Simulation summary

DFT (r2SCAN) gives CaAgAl<sub>2</sub> (R-3m, No. 166) a modulus of rigidity (G) of 44.3 GPa, a modulus of elasticity of 110 GPa, a lateral contraction ratio ν of 0.24, a crystallographic density D<sub>x</sub> of 4.16 g/cm^3, a bulk modulus −V(∂P/∂V) of 69.9 GPa and a universal elastic anisotropy index of 0.05. DFT (r2SCAN) gives Ag2ClF2 (Fddd) a formation enthalpy of -1.04 eV per atom. hybrid DFT (HSE06) predicts that BaRuRhP<sub>2</sub> (I-4m2, No. 119) has a V/N of 19.6 Å³/atom. Experiment gives Pt (Fm-3m) a volume of 15.08 Å³/atom (diffraction). DFT (r2SCAN) predicts that Pt (R-3m, No. 166) has a V/N of 15.4 Å³/atom. r2SCAN+U predicts that CrSO<sub>4</sub> (Cmcm, No. 63) has an electron density-of-states effective mass of 1.2 m_e, a CB effective density of states at 300 K of 3.4e+19 cm^-3, an energy separation to the next conduction band of the same spin of 0.72 eV, an effective hole mass of 3.7 m_e, a m<sub>dh</sub>* of 8.8 m_e and a hole effective density of states (Nv) at 300 K of 6.6e+20 cm^-3. DFT (r2SCAN) predicts that Sr<sub>2</sub>PaNpO<sub>8</sub> (P2/m, No. 10) has a V/N of 14.1 Å³/atom. HSE06+SOC predicts that YZnGe (P6<sub>3</sub>/mmc, No. 194) has a Seebeck coefficient along a at zero doping and T = 600 K of -16 μV/K, a Seebeck coefficient along a at zero doping and T = 900 K of -23 μV/K, an intrinsic S<sub>cc</sub>(300 K) of -3 μV/K, an intrinsic S<sub>cc</sub>(600 K) of -3 μV/K and an intrinsic S<sub>cc</sub>(900 K) of -2 μV/K. r2SCAN with HSE06 band edges predicts that the In<sub>2</sub>AsP (001)–Bi interface (remark: this method failed a lab check: a barrier's change between two contacts on one III–V crystal; this method failed a lab check: a barrier's change between two nitrides or other such compounds on Si or Ge) has a Φ<sub>Bn</sub> of 0.178 eV and a Φ<sub>Bp</sub> of 0.573 eV. r2SCAN+rVV10 with HSE06 band edges gives the Se self-interstitial (Se<sub>i</sub>) in ordered Cd<sub>0.25</sub>Zn<sub>0.75</sub>Se (Amm2, No. 38) a ZPL position for electron capture by a center of charge +1 of 1.84 eV, a relaxation energy for electron capture in charge state +1 of 0.31 eV, a mean phonon energy of the q → q − 1 electron-capture transition with q = +1 of 22 meV, a lower bound on the Huang–Rhys factor S for electron capture in charge state +1 of 14.3, a classical activation energy for non-radiative electron capture by a centre of charge +1 of 1.90 eV and a luminescence peak if a centre of charge +1 captures an electron radiatively of 1.53 eV. r2SCAN+rVV10 predicts that RbBiSiS<sub>4</sub> (P2<sub>1</sub>/c, No. 14) has a number of electrons in occupied 3p states per S atom of 4.7 and a S 3p-band center vs. VBM (occupied states) of -1.92 eV. DFT-PBEsol predicts that a (100)-oriented surface of V<sub>6</sub>Mo (C2/m, No. 12) (17.8 Å thick film) has an average DOS within approximately ±0.2 eV of the Fermi level of 1.444 states/eV per atom. DFT (r2SCAN) predicts that Hf<sub>2</sub>ZrCu (P4/mmm, No. 123) has a number of electrons in occupied 5d states per Hf atom of 3.1, an occupied Hf 5d band center relative to the Fermi level of -1.85 eV, a number of electrons in occupied 4d states per Zr atom of 3.2, an occupied Zr 4d band center relative to the Fermi level of -1.49 eV, a number of electrons in occupied 3d states per Cu atom of 9.6 and an occupied Cu 3d band center relative to the Fermi level of -3.64 eV.